Calculated properties

TiSiO₄ (space group No. 186) | HSE06+BSE | Eb^exc of the direct-exciton ground state 2.087 eV | optical gap (lowest bright exciton) 4.111 eV | n_BSE(589 nm) 1.675
Y₂CN₂O₂ (space group No. 194) | HSE06+BSE | Eb^exc of the direct-exciton ground state 0.850 eV | n_BSE(589 nm) 1.986
CsBr (cesium bromide) (space group No. 160) | G0W0+BSE | Eb^exc of the direct-exciton ground state 0.839 eV | optical gap (lowest bright exciton) 6.097 eV | n_BSE(589 nm) 1.663; vs experimental value: CsBr (Pm-3m): refractive index 1.709 (at 500 nm, 300 K)
otavite (CdCO3) (space group R-3c) | HSE06+BSE | Eb^exc of the direct-exciton ground state 0.918 eV | optical gap (lowest bright exciton) 4.708 eV | n_BSE(589 nm) 1.912; vs experimental value: refractive index 1.607 (calcite type, at 589 nm, along c)
ordered Mg₂Sn₀.₅Si₀.₅O₄ (space group No. 156), uniaxially strained by +2% along [11̄00] | HSE06+BSE | Eb^exc of the direct-exciton ground state 0.766 eV | n_BSE(589 nm) 1.855
NaYSSe (space group R3m), +1.5% shear strain between [0001] and [1-100] | HSE06+BSE | Eb^exc of the direct-exciton ground state 0.540 eV | optical gap (lowest bright exciton) 3.260 eV | optical absorption threshold at 10 per micron 3.091 eV | optical reflectance for 589 nm light 20.37 % | refractive index at 589 nm 2.645
Mg₂PN₃ (space group No. 36), uniaxially strained by +2.4% along [010] | HSE06+BSE | Eb^exc of the direct-exciton ground state 0.586 eV | n_BSE(589 nm) 2.114
wolframite-type InTaO₄ | HSE06+BSE | Eb^exc of the direct-exciton ground state 0.539 eV | optical gap (lowest bright exciton) 4.981 eV | optical absorption threshold at 10 per micron 4.880 eV | optical reflectance for 589 nm light 14.64 % | refractive index at 589 nm 2.239
ordered Ba₀.₅Ca₀.₅O₂ (space group No. 12) | G0W0+BSE | Eb^exc of the direct-exciton ground state 2.181 eV | n_BSE(589 nm) 1.815
scheelite-type BaMoO4 (space group I41/a), +2.4% uniaxial strain along [100] | HSE06+BSE | Eb^exc of the direct-exciton ground state 2.000 eV | optical gap (lowest bright exciton) 3.867 eV | n_BSE(589 nm) 1.947
Rb2CaCl2Br2 (space group I4/mmm) | HSE06+BSE | Eb^exc of the direct-exciton ground state 0.903 eV | optical gap (lowest bright exciton) 4.940 eV | n_BSE(589 nm) 1.819
N (space group No. 71), at a pressure of 3 GPa | HSE06+BSE | Eb^exc of the direct-exciton ground state 5.163 eV | optical gap (lowest bright exciton) 7.457 eV | optical absorption threshold at 10 per micron 7.339 eV | optical reflectance for 589 nm light 4.220 % | refractive index at 589 nm 1.517; vs experimental value: N2 (solid) at ambient pressure: refractive index 1.22 (at 488 nm, 60 K)
GaAlWO₆ (gallium aluminum tungsten oxide) (space group No. 163), lattice fixed to that of InAlWO₆ | HSE06+BSE | Eb^exc of the direct-exciton ground state 0.694 eV | n_BSE(589 nm) 2.355
C₂H₈N₂ (space group No. 14), at a pressure of 4 GPa | HSE06+BSE | Eb^exc of the direct-exciton ground state 0.699 eV | optical gap (lowest bright exciton) 5.537 eV | n_BSE(589 nm) 1.754
BaLa₂ZnO₅ (barium lanthanum zinc oxide) (space group No. 140) | HSE06+BSE (remark: doubtful) | Eb^exc of the direct-exciton ground state 0.463 eV | n_BSE(589 nm) 2.150
ReO3-type CaZrF₆, ε_biax = +2.4% in the (001) plane | HSE06+BSE | Eb^exc of the direct-exciton ground state 3.710 eV | optical gap (lowest bright exciton) 6.305 eV | n_BSE(589 nm) 1.458
CsHF (space group C2/m) | HSE06+BSE | Eb^exc of the direct-exciton ground state 1.329 eV | optical gap (lowest bright exciton) 6.001 eV | n_BSE(589 nm) 1.567
MgInGaO4 (space group R3m), -3% biaxial strain in the (0001) plane, other dimensions held | HSE06+BSE | Eb^exc of the direct-exciton ground state 0.446 eV | n_BSE(589 nm) 1.929
SrTiF₆ (strontium titanium fluoride) (space group No. 166) | HSE06+BSE | Eb^exc of the direct-exciton ground state 3.014 eV | optical gap (lowest bright exciton) 4.501 eV | n_BSE(589 nm) 1.651
AgTaO₃ (silver tantalum oxide) (space group No. 12) | HSE06+BSE | Eb^exc of the direct-exciton ground state 0.592 eV | optical reflectance for 589 nm light 14.86 % | refractive index at 589 nm 2.255
Ag2SnGeBr6 (space group R3) | HSE06+BSE | Eb^exc of the direct-exciton ground state 0.704 eV | n_BSE(589 nm) 2.392
NaCaLuH₆ (sodium calcium lutetium hydride) (space group No. 174) | HSE06+BSE (remark: doubtful) | Eb^exc of the direct-exciton ground state 0.493 eV | optical gap (lowest bright exciton) 4.232 eV | n_BSE(589 nm) 2.342
LaPtSbO₆ (space group No. 149) | G0W0+BSE (remark: doubtful) | Eb^exc of the direct-exciton ground state 1.791 eV | n_BSE(589 nm) 2.075
KB3S5 (space group P1) | G0W0+BSE | Eb^exc of the direct-exciton ground state 0.991 eV | optical gap (lowest bright exciton) 3.731 eV | n_BSE(589 nm) 2.102
R-Nb₂O₅ (space group No. 12), +2% strain along [010], no Poisson relaxation | G0W0+BSE | Eb^exc of the direct-exciton ground state 1.031 eV | n_BSE(589 nm) 2.267; vs experimental value: unstrained Nb2O5 (B, C2/c): refractive index 2.64 (at 632.8 nm)
SrCaI4 (space group P2/m), sheet, 1 layer | HSE06+BSE | Eb^exc of the direct-exciton ground state 1.473 eV | optical gap (lowest bright exciton) 3.710 eV
TlAsF6 (space group R-3), +3% biaxial strain in the (11-20) plane, other dimensions held | G0W0+BSE | Eb^exc of the direct-exciton ground state 2.833 eV | optical gap (lowest bright exciton) 7.081 eV | n_BSE(589 nm) 1.556
C₄H₁₂Br₄FeP (space group No. 216), at a pressure of 2 GPa | G0W0+BSE | Eb^exc of the direct-exciton ground state 1.830 eV | optical gap (lowest bright exciton) 2.858 eV | n_BSE(589 nm) 1.850
Pb2HgO2Cl2 (space group C2/m), +2.4% biaxial strain in the (010) plane | HSE06+BSE | Eb^exc of the direct-exciton ground state 0.467 eV | optical gap (lowest bright exciton) 3.414 eV | optical reflectance for 589 nm light 17.88 % | refractive index at 589 nm 2.465
C₂HgN₂Se₂ (space group No. 14) | HSE06+BSE | Eb^exc of the direct-exciton ground state 1.042 eV | optical gap (lowest bright exciton) 2.646 eV
ordered SnCl₁.₅Br₀.₅ (space group No. 63) | HSE06+BSE | Eb^exc of the direct-exciton ground state 0.525 eV | optical gap (lowest bright exciton) 3.108 eV | n_BSE(589 nm) 2.486
Na₂HgSnCl₆ (sodium mercury tin chloride) (space group No. 146) | G0W0+BSE | Eb^exc of the direct-exciton ground state 0.655 eV | optical gap (lowest bright exciton) 3.248 eV | n_BSE(589 nm) 2.116